formula & symmetry & case & method & remark & result & measured \\
\hline
Fr3Fe2Cl8 & C2/m & - & r2SCAN+U+rVV10 & - & bulk modulus B$_0$ 17 GPa & - \\
Ba2InAsSe5 & Cmc21 & - & r2SCAN+rVV10 shifted to the HSE06 gap & - & RI (long-wavelength limit) 2.82; electronic contribution to the dielectric constant 7.93; optical constant n at 589 nm 3.31; birefringence Δn at long wavelengths 0.389; birefringence (λ = 589 nm) 0.769; E$_{onset}$ (direct absorption, α = 1/μm) 2.19 eV & - \\
Hf$_3$TaAl$_2$C$_2$ & P3m1, no. 156 & - & DFT (r2SCAN) & - & mean atoms-in-molecules (AIM) charge on Hf 1.54 e; mean atoms-in-molecules (AIM) charge on Ta 1.07 e; mean atoms-in-molecules (AIM) charge on Al -0.69 e; mean atoms-in-molecules (AIM) charge on C -2.16 e & - \\
w-BN & P63mc & -1.2% uniaxial strain along [11-20] & GFN1-xTB (tight binding) & - & calculated smallest direct gap 9.598 eV & BN (hexagonal (layered), P63/mmc): smallest direct gap 6.42 eV (film, 300 K, photocurrent excitation spectroscopy) \\
NaAgCoBr$_4$ & I$\bar{4}$, no. 82 & - & r2SCAN+U+rVV10 & - & magnetic moment at the Co site 2.61 Bohr magnetons; magnetic moment at the Br site 0.04 Bohr magnetons & - \\
Y$_5$Sc$_5$Sn$_6$ & Amm2, no. 38 & - & DFT (r2SCAN) & - & Weiss temperature 36 K & - \\
Ga4Al2AsP5 & Cm & - & DFT (r2SCAN) & - & formation enthalpy -0.6 eV per atom & - \\
Rb$_2$MoF$_6$ & P$\bar{3}$m1, no. 164 & - & r2SCAN+U & - & closest Mo–F contact distance 1.97 Å; closest Rb–F contact distance 2.92 Å & - \\
C$_{13}$H$_{14}$Cl$_2$SiZr & P$\bar{1}$, no. 2 & - & r2SCAN+rVV10 & - & elastic constant C$_{44}$ 9.2 GPa; elastic constant C$_{55}$ 9.8 GPa; elastic constant C$_{66}$ 8.6 GPa; elastic constant C$_{14}$ -0.5 GPa; elastic constant C$_{15}$ 0.7 GPa; elastic constant C$_{16}$ 1.9 GPa & - \\
LaAs$_2$ & P2$_1$/c, no. 14 & - & r2SCAN+SOC & The undoped crystal's own electrons and holes change the coefficient by 10 μV/K or more up to 10¹⁸ per cm³ at 300 K, up to 10¹⁹ at 600 K and up to 10²⁰ at 900 K, and the second set's often at heavier doping and lower temperature too. Those values, of which some even have their sign reversed, hang on the gap, and on giving electrons and holes the same relaxation time. r2SCAN usually makes a gap too narrow. HSE06 gives these bands a gap of 0.37 eV & intrinsic conductivity per relaxation time σ/τ at 300 K along the least conductive axis 0.0027 ×10¹⁸ per Ω m s; intrinsic conductivity per relaxation time σ/τ at 600 K along the least conductive axis 0.15 ×10¹⁸ per Ω m s; intrinsic conductivity per relaxation time σ/τ at 900 K along the least conductive axis 0.82 ×10¹⁸ per Ω m s & - \\
La$_2$Np$_2$O$_9$ & P$\bar{1}$, no. 2 & - & r2SCAN+U & - & closest Np–O contact distance 1.84 Å; closest La–O contact distance 2.40 Å & - \\
KNaV$_2$O$_6$ & C2/c, no. 15 & - & DFT (r2SCAN) & - & splitting of the top two valence bands 0.00 eV & - \\